ZrPd₂Co (space group #123) was studied in MACE-MPA-0 (machine-learned potential), where its bulk modulus K equals 177 GPa.
Within HSE06 with spin–orbit coupling, p-type transport in ZnIn₂SnSb₄ (space group #121) is found to have a highest power factor normalised by the relaxation time at 900 K with a Seebeck coefficient of magnitude no less than 100 microvolts per K of 25 ×10¹⁰ W/(m K² s).
AuAgSn₄ (space group #74) was studied in DFT (r2SCAN) (remark: doubtful: the cells may differ in a second way, such as a distortion that only some of them made, so their differences needn't come from the stated change), where its total energy with respect to the P4/mmm-ordered phase equals -3.638 meV/atom.
Within DFT (r2SCAN), KHI₂ (space group #140) is found to have an ε_s of 9.8.
Within PET-OMat-S (machine-learned potential), delta-dinickel silicide (+1% uniaxial strain along [010]) is found to have an average volume per atom of 11.0 Å3/atom. Measurements on unstrained Ni2Si (Pnma) find a volume of 10.92 Å³/atom (diffraction).
MnRuIr₄ (space group #47) was studied in DFT (r2SCAN), where its Fermi-level density of states equals 0.89 per eV per atom.
Within PBE0, the (V_Y–Ca_Y) defect complex in cubic yttrium(III) oxide (space group #206) (remark: the host may rearrange around Ca_Y–v_Y(0); the host may rearrange around Ca_Y–v_Y(-1)) is found to have a trap level E_t − E_v (−/0) of 1.51 eV.
Within r²SCAN+U, double perovskite Ba₂MnMoO₆ (space group #225) (remark: without LO-TO splitting) is found to have a highest-frequency Γ mode without LO–TO splitting of 775 cm^-1.
Within DFT (r2SCAN), Ra₂EuUO₆ (space group #14) is found to have a worst-axis ρ_0λ of 543 ×10⁻¹⁶ Ω m² and a transport spin polarization of 100 %.
A Sb_Sn center in Ag₂CdSnSe₂S₂ (space group #42) was studied in hybrid DFT (HSE06), where its trap level E_t − E_v (0/+) equals 0.80 eV and its trap depth E_c − E_t (0/+) equals 0.10 eV.
Ta₂InC (space group #160) was studied in DFT (PBEsol) (remark: without LO-TO splitting), where its highest-frequency Γ mode without LO–TO splitting equals 672 cm^-1.
Within DFT (r2SCAN), Nb₅Mo₅Si₆ (space group #8) is found to have an energy relative to competing phases of 14 meV/atom, a cohesive energy of 6.07 eV/atom and a density of states at the Fermi level of 0.54 per eV per atom.
Rb₁₀Au₄S (space group #166) was studied in DFT (r2SCAN), where its μ_0M equals 0.043 T and its P(E_F) equals -45 %.
Within DFT (r2SCAN), K₃NaIr₂O₉ (space group #194) is found to have a DOS(E_F) (with SOC) of 0.44 per eV per atom and a cohesive energy E_c including the spin-orbit interaction of 4.03 eV/atom.
ScZr₂Pd₉ (space group #123) was studied in DFT (r2SCAN), where its avg. Im ε_inter for λ from 800 to 2500 nm equals 4.8.
69.8ZnO–26GeO₂–4.2Ga₂O₃ glass (mol%) was studied in r²SCAN+rVV10 (remark: a learned potential made the glass), where its harmonic vibrational heat capacity per unit mass at 500 K equals 0.580 J g⁻¹ K⁻¹ and its harmonic vibrational heat capacity per unit mass at 600 K equals 0.598 J g⁻¹ K⁻¹.
WVMo₂S₈ (space group #187) was studied in r²SCAN+D3(BJ), where its average volume per atom equals 17.8 Å3/atom.
Cu₂ZnSiS₃Te (space group #1) was studied in DFT (PBEsol), where its electron effective mass m* equals 0.20 mₑ.
C₁₄H₆CaCuN₂O₈ (space group #14) was studied in r²SCAN+rVV10, where its ratio of bulk modulus to shear modulus equals 2.60, its v_l equals 4.36 km s⁻¹, its transverse sound velocity equals 2.20 km s⁻¹, its average elastic wave velocity v_m equals 2.46 km s⁻¹, its Debye temperature T_D equals 335 K and its κ_min equals 1.0 W/(m K).
Sc₅Zr₃ (space group #65) was studied in DFT (r2SCAN), where its average net Bader charge per Sc atom equals 0.91 e and its average net Bader charge per Zr atom equals -1.52 e.
SrScZn2 (space group P4/mmm) was studied in DFT (r2SCAN) (remark: metallic, and in good metals electrons carry most of the heat), where its ratio of bulk modulus to shear modulus equals 1.72, its v_l equals 4.24 km s⁻¹, its transverse sound velocity equals 2.43 km s⁻¹, its average elastic wave velocity v_m equals 2.70 km s⁻¹, its Debye temperature T_D equals 282 K and its κ_min equals 0.63 W/(m K).
rutile manganese(IV) oxide was studied in r²SCAN+U, where its density equals 5.21 g/cm³ and its energy relative to competing phases equals -71 meV/atom. As measured, it has a density of 5.06 g/cm³ (pyrolusite, from specific gravity).
Within DFT (r2SCAN), tin-119 Mössbauer spectra of Ca₃MgSn₁₂ (space group #123) is found to have an average isomer shift relative to CaSnO₃ or SnO₂ of 2.63 mm/s.
Within DFT (PBEsol), a (112̄0) slab of tungsten dinitride (space group #181) (12.6 Å film) is found to have a surface energy per unit area of 2.59 J/m2.